When B2Ti (P6/mmm) is measured, the linear thermal expansion coefficient is 8 10⁻⁶/K, the linear thermal expansion coefficient is 6.63 10⁻⁶/K (polycrystal, in the basal plane, 298 to 1023 K, high-temperature X-ray diffraction), the linear thermal expansion coefficient is 8.6 10⁻⁶/K (hexagonal, along c, 298 to 1273 K) and the heat capacity is 43.8 J/(mol K) (hexagonal, ceramic, 300 K). We ran PET-OMAD-S (machine-learned potential) on AlB2-type B2Ti (P6/mmm) and found that its lowest q = 0 optical phonon frequency ν_opt (minus sign if imaginary) is 503.1 cm^-1, its direction-averaged CLTE at 300 K is 5.774 ppm/K, its linear thermal expansion coefficient perpendicular to the c axis at 300 K is 2.242 ppm/K, its c-axis coefficient of thermal expansion (CTE) at 300 K is 12.84 ppm/K, its Grüneisen constant γ at 300 K is 1.422 and its Cp at 300 K is 44.46 J/(mol K).
Measurements on AgLaSb2 (P4/nmm) at ambient pressure find a linear thermal expansion coefficient of 15 10⁻⁶/K (single crystal, 300 K, capacitive dilatometry of Bud'ko et al.). When AgLaSb2 (P4/nmm) (at 8 GPa) is calculated with PET-OMAD-S (machine-learned potential), the lowest q = 0 optical phonon frequency ν_opt (minus sign if imaginary) is 60.43 cm^-1, the direction-averaged CLTE at 300 K is 12.84 ppm/K, the Grüneisen constant γ at 300 K is 2.089, the Cp at 300 K is 99.36 J/(mol K) and the entropy at 298.15 K is 168.20 J/(mol K).
We ran PET-OMAD-S (machine-learned potential) on B20 AlPt (P213) (at 7.5 GPa) and found that its lowest q = 0 optical phonon frequency ν_opt (minus sign if imaginary) is 101.0 cm^-1, its direction-averaged CLTE at 300 K is 8.798 ppm/K, its Grüneisen constant γ at 300 K is 2.169, its Cp at 300 K is 45.72 J/(mol K) and its entropy at 298.15 K is 59.24 J/(mol K).
When Hf (P63/mmc) is measured, the linear thermal expansion coefficient is 6.1 10⁻⁶/K (293 to 673 K, mean over range), the Grüneisen parameter is 0.98, the heat capacity is 6.15 cal/(mol K) (hexagonal, 298 K) and the standard entropy is 10.41 cal/(mol K) (hexagonal, 298 K). We ran PET-OMAD-S (machine-learned potential) on hcp Hf (P63/mmc) and found that its lowest q = 0 optical phonon frequency ν_opt (minus sign if imaginary) is 76.23 cm^-1, its direction-averaged CLTE at 300 K is 7.683 ppm/K, its Grüneisen constant γ at 300 K is 1.167, its Cp at 300 K is 24.69 J/(mol K) and its entropy at 298.15 K is 45.84 J/(mol K).
Measurements on O2Ti (I41/amd) find a linear thermal expansion coefficient of 5.78 10⁻⁶/K (298.15 K, synchrotron powder X-ray diffraction), a heat capacity of 56.7 J/(mol K) (anatase, 298 K) and a standard entropy of 49.92 J/(mol K) (anatase, 298 K). Measurements on O2Ti (rutile, P42/mnm) find a Grüneisen parameter of 1.72 (298 K, thermal, from Hill average bulk modulus, ultrasonic pulse). When anatase O2Ti (I41/amd) is calculated with PET-OMAD-S (machine-learned potential), the lowest q = 0 optical phonon frequency ν_opt (minus sign if imaginary) is 124.6 cm^-1, the direction-averaged CLTE at 300 K is 6.416 ppm/K, the Grüneisen constant γ at 300 K is 1.272, the Cp at 300 K is 56.61 J/(mol K) and the entropy at 298.15 K is 52.50 J/(mol K).
When BAl2As3 (P3m1) is calculated with PET-OMAD-S (machine-learned potential), the lowest q = 0 optical phonon frequency ν_opt (minus sign if imaginary) is 61.15 cm^-1, the direction-averaged CLTE at 300 K is 4.449 ppm/K, the linear thermal expansion coefficient perpendicular to the c axis at 300 K is 5.867 ppm/K, the c-axis coefficient of thermal expansion (CTE) at 300 K is 1.613 ppm/K, the Grüneisen constant γ at 300 K is 0.592 and the Cp at 300 K is 127.20 J/(mol K).
When AlF3 (R-3c) is measured, the heat capacity is 74.85 J/(mol K) (α, 298 K). We ran DFT-PBEsol on α-AlF3 (R-3c) and found that its lowest q = 0 optical phonon frequency ν_opt (minus sign if imaginary) is 97.31 cm^-1, its direction-averaged CLTE at 300 K is 20.32 ppm/K, its linear thermal expansion coefficient perpendicular to the c axis at 300 K is 29.31 ppm/K, its c-axis coefficient of thermal expansion (CTE) at 300 K is 2.342 ppm/K, its Grüneisen constant γ at 300 K is 0.709 and its Cp at 300 K is 75.88 J/(mol K).
When GaRh (P213) is calculated with PET-OMAD-S (machine-learned potential), the lowest q = 0 optical phonon frequency ν_opt (minus sign if imaginary) is 94.05 cm^-1, the direction-averaged CLTE at 300 K is 11.82 ppm/K, the Grüneisen constant γ at 300 K is 2.203, the Cp at 300 K is 48.46 J/(mol K) and the entropy at 298.15 K is 68.52 J/(mol K).
We ran DFT-PBEsol on collapsed tetragonal CaFe2As2 (I4/mmm) and found that its lowest q = 0 optical phonon frequency ν_opt (minus sign if imaginary) is 157.5 cm^-1, its direction-averaged CLTE at 300 K is 12.40 ppm/K, its Grüneisen constant γ at 300 K is 1.533, its Cp at 300 K is 117.30 J/(mol K) and its entropy at 298.15 K is 141.70 J/(mol K).
When As2W (C2/m) is calculated with PET-OMAD-S (machine-learned potential), the lowest q = 0 optical phonon frequency ν_opt (minus sign if imaginary) is 114.7 cm^-1, the direction-averaged CLTE at 300 K is 7.267 ppm/K, the Grüneisen constant γ at 300 K is 1.369, the Cp at 300 K is 70.92 J/(mol K) and the entropy at 298.15 K is 95.58 J/(mol K).
We ran PET-OMAD-S (machine-learned potential) on CuAu-ordered Ga0.5In0.5Sb and found that its lowest q = 0 optical phonon frequency ν_opt (minus sign if imaginary) is 44.15 cm^-1, its direction-averaged CLTE at 300 K is 2.023 ppm/K, its Grüneisen constant γ at 300 K is 0.206, its Cp at 300 K is 48.10 J/(mol K) and its entropy at 298.15 K is 84.18 J/(mol K).
We ran DFT-PBEsol on ordered Cd0.5Zn0.5O (R3m) and found that its lowest q = 0 optical phonon frequency ν_opt (minus sign if imaginary) is 60.95 cm^-1, its direction-averaged CLTE at 300 K is 3.359 ppm/K, its Grüneisen constant γ at 300 K is 0.468, its Cp at 300 K is 41.70 J/(mol K) and its entropy at 298.15 K is 52.38 J/(mol K).